Mo₂Zn (P3̄m1) was studied in MS2, where its density of states within about 0.2 eV of the Fermi energy equals 0.363 states/eV per atom and its mean Fermi speed equals 5.871 10⁵ m/s. Pb5SnS3Te3 (P3m1) (+2.4% uniaxial strain along [0001], other dimensions held) was studied in PBEsol (remark: doubtful: the gap is so narrow that the bands may be inverted), where its average electron effective mass equals 0.15 m_e. Sc2MnPd9 (P4/mmm) was studied in r²SCAN, where its Sc-site V_zz equals -0.10 ×10²¹ V/m², its scandium electric field gradient (EFG) asymmetry parameter equals 0.00, its magnitude of the Sc quadrupole coupling constant equals 0.530 MHz, its highest Sc NQR frequency equals 0.113 MHz and its Mn-site V_zz equals -0.01 ×10²¹ V/m². Within r²SCAN, ScNiGa (C2/m) is found to have a ΔE_f of -0.6 eV/atom. Zn vacancy in ZnGa2SiAs4 (I-42m) (in the growth that favours it most) was studied in r2SCAN with HSE06 band edges (remark: further charges may be stable), where its formation energy (E_F = E_g/2) equals 1.03 eV. C24H24FeN6O2S2 (P-1) was studied in r2SCAN+rVV10 shifted to the HSE06 gap, where its computed E_onset − E_g equals 0.00 eV, its direct optical absorption onset E_onset at 10 μm⁻¹ equals 4.58 eV, its direct optical absorption coefficient α at λ = 589 nm equals 0.00 per μm and its limiting efficiency of a 0.5-micrometre-thick solar cell based on the direct absorption spectrum equals 13.8 %. Tin dissolved at low concentration in YNi₁₂B₆ (R3̄m) was studied in r²SCAN (remark: it replaces Ni), where its dissolution enthalpy under solute-saturated conditions equals 1.74 eV and its solute relaxation volume equals 9.2 Å³ per solute atom. Within r2SCAN+U, La3CoO6 (Cmc21) is found to have a valence band effective density of states N_v at room temperature of 4.7e+20 cm^-3, a separation of the two highest valence bands in the VBM spin channel of 0.00 eV and a splitting between the highest spin-up and highest spin-down valence states of 0.24 eV. Within PET-OMAD-S (machine-learned potential), TiV₂Ga₃ (Cmmm) (-1.2% axial strain in the [010] direction) is found to have a lowest optical phonon frequency at Γ (imaginary shown as negative) of 162.8 cm^-1. MnPd₇Sb₂As₂ (I4/mmm) was studied in r²SCAN, where its mean atomic volume equals 19 Å3/atom. Within r²SCAN, RuPd₁₂Pt₃ (P4/mmm) is found to have a Ru-site V_zz of 0.62 ×10²¹ V/m², a ruthenium electric field gradient (EFG) asymmetry parameter of 0.00, a magnitude of the Ru quadrupole coupling constant of 6.91 MHz and a highest Ru NQR frequency of 2.07 MHz. Within r2SCAN+rVV10, GaSiTe4 (I-4) is found to have an interband imaginary permittivity ε″ at 0.5 eV of 23, an interband imaginary permittivity ε″ at 0.75 eV of 7.5, an interband imaginary permittivity ε″ at 1 eV of 4.9, an interband imaginary permittivity ε″ at 1.25 eV of 2.9, an interband imaginary permittivity ε″ at 1.5 eV of 2.0 and an interband imaginary permittivity ε″ at 2 eV of 1.6. VPd₉Al₂ (P4/mmm) was studied in r²SCAN, where its average Bader volume of V equals 9.9 Å^3, its average Bader volume of Pd equals 16.5 Å^3 and its average Bader volume of Al equals 7.5 Å^3. forsterite (Mg2SiO4) (Pnma) was studied in r²SCAN, where its mean atomic volume equals 10 Å3/atom. Experiment gives Mg2SiO4 (Pnma) a volume of 10.37 Å³/atom (diffraction). Within r2SCAN+rVV10, C8H8Cl2CoN4S2 (C2/c) is found to have a valence band effective density of states N_v at room temperature of 8.5e+20 cm^-3, a separation of the two highest valence bands in the VBM spin channel of 0.00 eV and a splitting between the highest spin-up and highest spin-down valence states of 0.37 eV. CaPd4 (I4/m) was studied in r²SCAN, where its CIELAB lightness equals 79, its CIE 1976 a* coordinate equals -1, its CIELAB b* (+ yellow, − blue) equals 2 and its C* (CIELAB color) equals 2. Within HSE06, In₂Si (I4/mcm) (in the unit cell of In₂Al) is found to have a computed energy band gap of 0.0 eV. MoSnS4 (I-4) was studied in r²SCAN, where its mass density equals 3.271 g/cm³, its mean nearest-neighbour distance equals 2.279 angstrom, its cell parameter a equals 5.658 angstrom, its c equals 10.88 angstrom and its ⟨d_NN⟩ (Mo site, 4-fold coordination) equals 2.209 angstrom. Within r2SCAN+rVV10, C22H24N2O6S (P1) is found to have an elastic modulus c44 of 7.3 GPa, an elastic modulus c55 of 6.3 GPa, an elastic modulus c66 of 4.3 GPa, an elastic modulus c14 of -1.0 GPa, an elastic modulus c15 of 0.9 GPa and an elastic modulus c16 of -0.2 GPa. Within r2SCAN+rVV10, Bi2MgF12 (P-1) is found to have an rms displacement of Bi along the a axis at 298 K of 0.099 angstrom, a √⟨u_b²⟩ of Bi at 298 K of 0.095 angstrom, an rms thermal displacement of Bi atoms parallel to c at 298 K of 0.103 angstrom, an rms displacement of Mg along the a axis at 298 K of 0.105 angstrom, a √⟨u_b²⟩ of Mg at 298 K of 0.099 angstrom and an rms thermal displacement of Mg atoms parallel to c at 298 K of 0.112 angstrom. A hafnium dopant on a zirconium site in Zr₆InAl (Pm3̄) (on 1 of 24 sublattice sites) was studied in PBEsol, where its density of states within about 0.4 eV of the Fermi energy equals 1.103 states/eV per atom. YbCuPb (P63/mmc) was studied in r²SCAN, where its mean atomic volume equals 23 Å3/atom. Within r2SCAN+rVV10 with HSE06 band edges, the cubic SiGe(110)/orthorhombic BiGaO₃(001) heterojunction is found to have a valence band discontinuity ΔE_v (positive if higher in SiGe) of 2.08 eV. Within r2SCAN+U, TiVO₄ (I4₁md) is found to have an energy above the lowest-energy combination of other phases of 21 meV/atom. Within r²SCAN, a (1 0 1)-oriented surface of tetragonal CaTiO₃ perovskite (a half layer of CaO termination above O, from the bulk band edges) is found to have a surface IP of 6.8 eV. Sr₂PdPt₃Ge₄ (P4̄m2) was studied in r²SCAN, where its bulk modulus K equals 108 GPa. Within PBEsol, YZn₃Al₂ (P6/mmm) is found to have an elastic stiffness constant C33 of 170.0 GPa, an elastic stiffness constant C44 of 42.65 GPa, an intraband plasma frequency ω_p (isotropic average) of 5.186 eV, a bare in-plane plasma frequency ω_p,ab of 5.085 eV, a c-axis Drude plasma frequency of 5.384 eV and a direction-averaged resistivity scaling figure of merit (ρ_0λ) of 11.72 10⁻¹⁶ Ω m². Within r²SCAN, MnGa₂ (P4/mmm) is found to have a maximum magnetic moment on an individual atom of 3.45 μ_B, a saturation magnetic polarisation J_s of 0.00 T, an absolute spin polarisation at the Fermi level of 0.00 % and an energy advantage of parallel spin alignment over the best alternative arrangement of -6 meV per magnetic atom. Electrons in RuSi4P4 (P1) was studied in HSE06 + SOC, where its maximum power factor divided by relaxation time at room temperature with a Seebeck coefficient magnitude of at least 100 μV/K equals 11 ×10¹⁰ W/(m K² s). Within PBEsol, neutral antisite aluminum on the phosphorus sublattice (site 1 of 3) in Ga₆Al₂P₃As₅ (Pm) (32-atom supercell, referenced to the pure elements) (remark: doubtful) is found to have a defect formation energy of 2.6 eV. Within r²SCAN, La3YTi4O14 (R-3m) is found to have a mean Bader effective charge Q_B of La of 2.15 e, a mean Bader effective charge Q_B of Y of 2.26 e, a mean Bader effective charge Q_B of Ti of 2.38 e and a mean Bader effective charge Q_B of O of -1.30 e. In₂SeCl₄ (I4/mmm) was studied in r²SCAN, where its ΔE_f equals -0.7 eV/atom.